Experimental results

formula & method & unit cell volume [Å³] \\
\hline
Cs11Tl6Cl29 (C2/m, 92 atoms per cell, diffraction) & experiment & 2960 \\
DyAgSb2 (P4/nmm, 8 atoms per cell, polycrystal, quoted from Sologub et al.) & experiment & 190.7 \\